{"formula": "In3AgRh2Y3", "sg": "P-62m", "xc": "r2SCAN", "interband ε2 at 0.5 eV": 41, "interband ε2 at 0.75 eV": 33, "interband ε2 at 1 eV": 33, "interband ε2 at 1.25 eV": 28, "interband ε2 at 1.5 eV": 24, "interband ε2 at 2 eV": 18}
{"formula": "CuCaO2", "sg": "P4/mmm", "xc": "r2SCAN+U", "calcium electric field gradient (Vzz) [×10²¹ V/m²]": -1.08, "EFG asymmetry parameter η at the Ca site": 0.00, "Ca quadrupolar coupling constant CQ (absolute value) [MHz]": 1.06, "highest nuclear quadrupole resonance frequency of calcium [MHz]": 0.227, "copper electric field gradient (Vzz) [×10²¹ V/m²]": -2.64, "EFG asymmetry parameter η at the Cu site": 0.00}
{"formula": "Tc2Y5O12", "sg": "C2/m", "xc": "r2SCAN", "electron DOS effective mass [m_e]": 8.4, "effective density of states in the conduction band at 300 K [cm^-3]": 6.1e+20, "splitting between the lowest CB and the next like-spin CB [eV]": 0.94, "hole mass [m_e]": 4.6, "density of states effective mass of holes [m_e]": 5.6, "hole effective density of states (Nv) at 300 K [cm^-3]": 3.3e+20}
{"formula": "Sn2Cu2Ni3Co", "sg": "Fmmm", "case": "at 3 gigapascals", "xc": "PBEsol", "remark": "without LO-TO splitting", "highest Γ-point phonon frequency [cm-1]": 280}
{"formula": "Ti4IrRh3As4", "sg": "P-43m", "xc": "vdW-DF-cx", "electron effective mass m* [m_e]": 0.62}
{"formula": "ZrSn4S9Te", "sg": "P3m1", "xc": "HSE03", "DOS near EF (about ±0.4 eV) [states/eV per atom]": 0.128}
{"formula": "AlZr2", "sg": "I4/mcm", "case": "+4.5% axial strain in the [100] direction", "xc": "MACE-MPA-0 (machine-learned potential)", "lowest zone-center optical phonon frequency (negative if imaginary) [cm-1]": 43.05}
{"formula": "YPbRbO3", "sg": "P2_1/m", "xc": "r2SCAN+rVV10", "effective electron mass in the a direction [m_e]": 0.84, "me*[010] [m_e]": 1.0, "electron effective mass perpendicular to the ab plane [m_e]": 13}
{"formula": "Dy4Ba3O9", "sg": "R32", "xc": "r2SCAN", "remark": "without LO-TO splitting", "highest Γ-point phonon frequency [cm-1]": 671}
{"formula": "ScCsGeS3", "sg": "P2_1/m", "case": "evaluated at temperature T = 300 K", "xc": "r2SCAN+rVV10", "phonon frequency at 50% of cumulative κ_lat (grain size 100 nm) [cm-1]": 60, "phonon frequency at 90% of cumulative κ_lat (grain size 100 nm) [cm-1]": 203}
{"formula": "Mo/diamond(111) Schottky contact", "xc": "r2SCAN with HSE06 band edges", "remark": "this method failed its lab check", "n-type barrier height [eV]": 4.28, "p-type barrier height [eV]": 1.01}
{"formula": "rock-salt VN", "sg": "Fm-3m", "measured": "volume 8.82 Å³/atom (293 K, diffraction)", "xc": "r2SCAN+rVV10", "atomic volume [Å^3/atom]": 8.9}
{"formula": "SiC", "case": "Pd migration by the interstitial mechanism, 3C, charge 0", "xc": "r2SCAN", "remark": "this method missed its lab check", "migration energy barrier for 3D percolation [eV]": 1.86}
{"formula": "MgSrBaB2S6", "sg": "Cm", "case": "(100) biaxial strain, ε = +2%", "xc": "PBEsol", "strain energy per atom [meV/atom]": 5.616, "⟨σ∥⟩ (tension positive) [GPa]": 2.047}
{"formula": "erbium oxyfluoride", "sg": "R-3m", "xc": "r2SCAN", "ε∞": 3.23, "ionic dielectric constant": 8.97, "n": 1.80, "birefringence Δn": 0.056, "reflectance R (hν < Eg)": 0.081, "electronic contribution to the polarizability [Å³ per formula unit]": 3.83}
{"formula": "AuMg7", "sg": "Fm-3m", "case": "Ca atom occupying a Mg lattice site (next to 12 Mg), 1 out of 56", "xc": "r2SCAN+rVV10", "remark": "doubtful", "DOS near EF (about ±0.4 eV) [states/eV per atom]": 0.447}
{"formula": "Sc5CuS8", "sg": "F-43m", "xc": "PBEsol", "remark": "doubtful", "mean clamped-ion dielectric constant": 8.633, "average lattice thermal conductivity at 300 K [W/m-K]": 3.746, "orientation-averaged phonon thermal conductivity at 300 K for isotopically pure material [W/m-K]": 3.751, "orientationally averaged refractive index in the long-wavelength limit": 2.938}
{"formula": "ReK2I4Cl2", "sg": "C2/m", "xc": "r2SCAN+rVV10", "energy above hull (E_hull) [meV/atom]": 15, "E_coh [eV/atom]": 3.09, "mass density [g/cm³]": 4.56, "E_form (SOC) [eV/atom]": -1.044}
{"formula": "Bi5MnCe3", "sg": "P6_3/mcm", "xc": "r2SCAN+rVV10", "5d orbital population per Ce atom (occupied states)": 2.2, "4f orbital population per Ce atom (occupied states)": 1.2, "occupied Ce 4f band centre relative to EF [eV]": -0.41, "3d orbital population per Mn atom (occupied states)": 5.5, "occupied Mn 3d band centre relative to EF [eV]": -3.41, "6s orbital population per Bi atom (occupied states)": 1.7}
{"formula": "Co2Te", "sg": "Cmcm", "xc": "r2SCAN+rVV10", "shortest Co–Co distance [Å]": 2.33, "Co–Te nearest-neighbor distance [Å]": 2.55}
{"formula": "BaAs2S4", "sg": "P2_1/c", "xc": "r2SCAN+rVV10", "average QTAIM charge of Ba [e]": 1.51, "average QTAIM charge of As [e]": 0.89, "average QTAIM charge of S [e]": -0.83}
{"formula": "Cu2MgY2", "sg": "Immm", "xc": "r2SCAN", "bare plasma frequency ωpl [eV]": 4.35, "root-mean-square Fermi velocity [×10⁵ m/s]": 5.00, "figure of merit ρ0λ [×10⁻¹⁶ Ω m²]": 13.9, "ωp,min [eV]": 3.04, "ωp,max [eV]": 4.98, "ρλ product along the best axis [×10⁻¹⁶ Ω m²]": 11.2}
{"formula": "Ga13Co3Rb2", "sg": "Pmma", "xc": "r2SCAN+rVV10", "magnetization M [μB per atom]": 0.00}
{"formula": "V3Ta3Ti2", "sg": "Immm", "xc": "LDA", "remark": "doubtful: it includes the strain energy of another functional's geometry", "formation energy from the elements [eV/atom]": 0.07}